DFT results

compound, space group, case, theory, remark, result, experiment
stannite HgCu2GeTe4, I-42m, -, SevenNet-0 (machine-learned potential), -, Voigt–Reuss–Hill shear modulus 11.59 GPa; VRH-averaged elastic modulus E 32.30 GPa; elastic stiffness c11 62.82 GPa; elastic stiffness c12 47.07 GPa; elastic stiffness c13 45.57 GPa; elastic stiffness c33 56.62 GPa, -
CsNaZrCl6, P-31c, -, r2SCAN+rVV10, -, mean Bader atomic volume of cesium 39.1 Å3; mean Bader atomic volume of sodium 9.0 Å3; mean Bader atomic volume of zirconium 11.6 Å3; mean Bader atomic volume of chlorine 34.9 Å3, -
LaBa3S4, P2/c, at a temperature of 300 K, r2SCAN+rVV10, -, cutoff frequency for 50% of the phonon heat transport 50 1/cm; cutoff frequency for 90% of the phonon heat transport 71 1/cm, -
ordered In0.25Ga0.75N(010), Pmn21, -, r²SCAN, -, surface energy γ 1.68 J/m2, -
GaIr4Sc3, Pmmm, -, r²SCAN, -, PDOS(E_F) of scandium 3d orbitals per eV per atom of Sc 0.042; PDOS(E_F) of iridium 5d orbitals per eV per atom of Ir 0.17; PDOS(E_F) of gallium 4s orbitals per eV per atom of Ga 0.019; PDOS(E_F) of gallium 4p orbitals per eV per atom of Ga 0.042, -
Zn4NbZr3, P4/mmm, -, r²SCAN, -, formation energy per atom -0.22 eV per atom, -
wurtzite CdTe, P63mc, "Te on Cd's site, in the growth that favours it most", r2SCAN+rVV10 with HSE06 band edges, -, formation energy at the VBM for charge state +2 0.90 eV; formation energy at the VBM for charge state +1 1.00 eV; formation energy at the VBM for charge state 0 1.42 eV; formation energy at the VBM for charge state -1 2.79 eV; formation energy at the VBM for charge state -2 4.19 eV, -
Li2U3O15P2, I41/amd, -, r²SCAN, -, root-mean-square displacement of oxygen along the c axis at 298 K 0.111 Å; rms displacement of O perpendicular to c at 298 K 0.131 Å, -
Sn2InPtBa, Imm2, -, r²SCAN, -, "ε″ (interband, 3 eV) 12; ε″ (interband, 5 eV) 6.5", -
Ac2GeI2, P-3m1, -, r2SCAN+rVV10, -, shortest Ac–Ge distance 3.19 Å; shortest Ac–I distance 3.42 Å, -
Ag (001)/ilmenite-type ZnTiO3 (10−14) interface, -, -, r2SCAN+rVV10 with HSE06 band edges, -, Schottky barrier height for electrons 1.10 eV, -
NiAs-type BeSe, -, -, r²SCAN, -, distance to the convex hull 565 meV atom⁻¹; cohesive energy per atom 3.54 eV per atom; density ρ 4.92 g/cc, "BeSe (F-43m): cohesive energy 725 kJ/mol (heats of formation); BeSe (sphalerite, F-43m): density 4.315 g/cm³"
GdBa2SbO6 double perovskite, -, -, HSE, -, calculated E_g 5.63 eV, band gap 4.46 eV (UV-Vis reflectance)
CoAu2(CN)8·8H2O, P-1, -, r2SCAN+rVV10, -, elastic stiffness constant C24 2.7 GPa; elastic stiffness constant C25 -1.2 GPa; elastic stiffness constant C26 2.0 GPa; elastic stiffness constant C34 -1.2 GPa; elastic stiffness constant C35 16.7 GPa; elastic stiffness constant C36 -0.9 GPa, -
vacancy-ordered double perovskite Rb2SeBr6, Fm-3m, +2.4% uniaxial strain along [111], GGA-PBEsol, doubtful, electron effective mass m* 0.35 m₀, -
TiTaSiC3, P3m1, -, RPA@PBEsol, doubtful: it includes the strain energy of another functional's geometry, formation energy per atom -0.06 eV per atom, -
Sn8AgCa2, P4/mmm, -, r²SCAN, -, elastic shear modulus 10.5 GPa; Young's modulus 29.3 GPa; Poisson's coefficient ν 0.40; density ρ 6.46 g/cc; bulk modulus −V(∂P/∂V) 50.3 GPa; A_U 1.5, -
Ga2Mn3Dy3Si, P-62m, -, r²SCAN, -, electron occupation of the 5d subshell per dysprosium atom 2.2; occupied Dy 5d band center relative to the Fermi level -2.06 eV; electron occupation of the 3d subshell per manganese atom 5.5; occupied Mn 3d band center relative to the Fermi level -3.25 eV; electron occupation of the 4s subshell per gallium atom 1.2; occupied Ga 4s band center relative to the Fermi level -6.38 eV, -
PdIrBa6, C2/m, -, r2SCAN+rVV10, -, calculated E_g 0.00 eV, -
ZnCuAgGeTe4, I-4, "cadmium at the zinc position (CdZn), substituted fraction x = 1/5", HSE12, -, density of electronic states g(E) within roughly 0.4 eV on either side of the Fermi level 0.016 states/eV per atom, -
Nb2AgLaO7, I-4m2, -, r²SCAN, -, ordinary refractive index 2.172; index of refraction for c-polarized light 2.184, -
Zr3ScC, Pm-3m, -, MACE-MPA-0 (machine-learned potential), -, bulk elastic modulus 109 GPa, -
V2N, Pbcn, -, r²SCAN, -, Fermi-level density of states 0.61 per eV per atom, -
Cu3Lu2CsSe5, Cmcm, -, r²SCAN, has imaginary modes, "most imaginary phonon frequency -32 1/cm; high-frequency edge of the phonon DOS 233 1/cm; ω_LO,max at Γ 233 1/cm", -